Calculated properties

crystal	symmetry	system	experiment	theory	remark	result
orthorhombic Rh3AsP	I2_12_12_1, #24	biaxially strained by +2.4% in the (100) plane	-	BEEF-vdW	-	density of states within about 0.2 eV of the Fermi energy 0.535 states/eV per atom; elastic strain energy 14.08 meV atom⁻¹; average in-plane stress (σ_xx + σ_yy)/2 (tensile > 0) 6.228 GPa
tetragonal Ni8As	I4/mmm, #139	-	-	r²SCAN	-	mean atomic volume 11 Å³ per atom
hexagonal Sr3Ta6Si4O26	P-62m, #189	300 K	-	r²SCAN	-	a-axis phonon thermal conductivity κ_ph 1.1 W/mK; κ_L along b 1.1 W/mK; lattice thermal conductivity κ_l in the c direction 2.1 W/mK
trigonal SrBiSbO6	P-31c, #163	n-type carriers	-	r²SCAN with spin–orbit coupling	-	Seebeck coefficient (1e+18 cm⁻³ doping, 900 K) -555 μV K⁻¹; Seebeck coefficient (1e+19 cm⁻³ doping, 900 K) -358 μV K⁻¹; Seebeck coefficient (1e+20 cm⁻³ doping, 900 K) -175 μV K⁻¹; Seebeck coefficient (1e+21 cm⁻³ doping, 900 K) -52 μV K⁻¹
monoclinic C6H18N4O4	P2_1/c, #14	-	-	r²SCAN+rVV10	-	convex hull distance ΔE_hull 73 meV atom⁻¹; E_coh 4.21 eV/atom; mass per unit volume 1.38 g/cm3
Dy4PdGa12	Im-3m	-	-	r²SCAN	-	Dy 5d PDOS at E_F (states/eV/Dy atom) 0.23; Pd 4d PDOS at E_F (states/eV/Pd atom) 0.083; Ga 4s PDOS at E_F (states/eV/Ga atom) 0.052; Ga 4p PDOS at E_F (states/eV/Ga atom) 0.12
triclinic Lu4Zr3O12	P1, #1	-	-	r²SCAN	-	Pugh ratio (K/G) 2.28; speed of sound (longitudinal) 6.04 km s⁻¹; shear wave velocity 3.18 km s⁻¹; v_m 3.56 km s⁻¹; Debye temperature θ_D 454 K; minimum lattice thermal conductivity κ_min 1.3 W/mK
monoclinic ZrCo3Si2	C2/m, #12	-	-	r²SCAN	-	calculated band gap 0.0 eV
monoclinic SrSn(PO4)2	C2/c, #15	electron trapped by its own lattice distortion	-	r²SCAN	-	self-trapping energy 1.01 eV; energy level below the conduction band minimum 2.79 eV; lattice deformation energy 1.78 eV; activation energy for hopping 0.61 eV
Cr2RuRh	Pmmn	-	-	r²SCAN	-	C44 107 GPa; C55 62.6 GPa; C66 104 GPa
tetragonal Cu2AgAu3	P4/mmm, #123	-	-	r²SCAN	-	C11 170 GPa; C12 129 GPa; C13 139 GPa; C33 157 GPa; C44 53.8 GPa; C66 33.7 GPa
antiperovskite La3InO	Pm-3m, #221	substitutional bismuth impurity at the indium site (BiIn), substitution level 1/8	-	GGA-PBEsol	doubtful	ΔE_sub -0.6 eV
orthorhombic Li2Mg3H8	Cmce, #64	-	-	r²SCAN	-	1s-projected electron count per H site in the occupied bands 1.7; centre of gravity of the occupied H 1s states with respect to the top of the valence band -1.66 eV
orthorhombic Li4CuNCl2	Immm, #71	-	-	BEEF-vdW	-	mean atomic volume 16 Å³ per atom
orthorhombic Mg3Ni	Pnma, #62	-	-	r²SCAN	-	mean atoms-in-molecules (AIM) charge on Mg 1.35 e; mean atoms-in-molecules (AIM) charge on Ni -4.05 e
cubic scandium monoselenide (100) on top of hexagonal boron nitride (0001)	-	-	-	r²SCAN+rVV10	this method failed a lab check: work of separation	ideal work of separation (W_sep) 0.338 J/m²
monoclinic TlCuScCl6	C2, #5	-	-	r²SCAN+U+rVV10	-	electric field gradient V_zz at Tl -4.00 ×10²¹ V/m²; Tl-site field-gradient asymmetry parameter 0.11; electric field gradient V_zz at Cu -15.3 ×10²¹ V/m²; Cu-site field-gradient asymmetry parameter 0.01; Cu quadrupolar coupling magnitude 81.2 MHz; highest ν_NQR(Cu) 40.6 MHz
Mg5Te4S	I-4m2	-	-	r²SCAN+rVV10	-	maximum acousto-optic figure of merit M_2 for longitudinal waves 2.01 10⁻¹⁵ s³/kg; largest Brillouin scattering figure of merit n⁷p²/ρv 58.8 10⁻⁹ m² s/kg; pressure derivative of the average refractive index (dn/dP) 4.18 10⁻³ per GPa; largest stress-optical coefficient 17.9 per TPa
B2 HoMg (100) on top of tetragonal AlGaAs2 (001) [zincblende (100)]	-	-	-	r²SCAN+rVV10	this method failed a lab check: work of separation	ideal work of separation (W_sep) 2.43 J/m²
triclinic C12H10Dy2O16	P-1, #2	electron trapped by its own lattice distortion	-	r²SCAN+rVV10	the carrier may be free	self-trapping energy 0.97 eV; energy level below the conduction band minimum 2.10 eV; lattice deformation energy 1.13 eV
rhombohedral COSe	R3m, #160	-	-	RPA@r²SCAN	-	heat of formation -0.4 eV/atom
monoclinic Sr3Si2As4	C2/c, #15	-	-	r²SCAN+rVV10	-	3p-projected electron count per Si site in the occupied bands 2.5; 4s-projected electron count per As site in the occupied bands 1.7; centre of gravity of the occupied As 4s states with respect to the top of the valence band -9.84 eV; 4p-projected electron count per As site in the occupied bands 4.4; centre of gravity of the occupied As 4p states with respect to the top of the valence band -1.70 eV
cubic RbK4Np3O12	Im-3m, #229	-	-	r²SCAN	-	convex hull distance ΔE_hull 36 meV atom⁻¹; E_coh 5.23 eV/atom; mass per unit volume 5.63 g/cm3; spin-orbit-corrected formation energy per atom -2.702 eV/atom
V3AsN	Cmcm	-	-	Meep, on r²SCAN	-	extinction ratio of the wire-grid polariser at a wavelength of 365 nm 27.6 dB; wire-grid transmission for the passed polarisation at 365 nm 66 %
monoclinic Ba2GaSbO	P2_1/m, #11	n-type carriers	-	HSE06 with spin–orbit coupling	-	Seebeck coefficient (1e+18 cm⁻³ doping, 900 K) -184 μV K⁻¹; Seebeck coefficient (1e+19 cm⁻³ doping, 900 K) -284 μV K⁻¹; Seebeck coefficient (1e+20 cm⁻³ doping, 900 K) -154 μV K⁻¹; Seebeck coefficient (1e+21 cm⁻³ doping, 900 K) -96 μV K⁻¹
triclinic lithium nitridoferrate(II)	P-1, #2	-	-	r²SCAN	-	energy offset ΔE to the next same-spin valence band 0.05 eV
monoclinic Ba2CuFe2F14	C2/c, #15	-	-	r²SCAN+U	-	2p-projected electron count per F site in the occupied bands 5.7; centre of gravity of the occupied F 2p states with respect to the top of the valence band -2.65 eV
CClN	I4mm	at 6 GPa	CClN (Pmmn) at ambient pressure: volume 21.63 Å³/atom (diffraction)	r²SCAN+rVV10	-	mean atomic volume 17 Å³ per atom
triclinic Li2PbThBr8	P-1, #2	-	-	HSE	-	calculated E_g^dir 4.49 eV; calculated E_g^SOC 3.80 eV; calculated lowest direct energy gap with spin–orbit effects 3.82 eV
triclinic vanadia	P-1, #2	substitutional lutetium impurity at the vanadium site (Lu_V) (5-fold site), substitution level 1/8	-	rVV10	doubtful	ΔE_sub 1.2 eV
orthorhombic CuSeCl	Cmce, #64	-	-	r²SCAN+rVV10	-	mean atomic volume 23 Å³ per atom
orthorhombic Sr2Al2O5	Ima2, #46	-	-	r²SCAN	-	C11 167 GPa; C12 119 GPa; C13 114 GPa; C22 249 GPa; C23 53.2 GPa; C33 278 GPa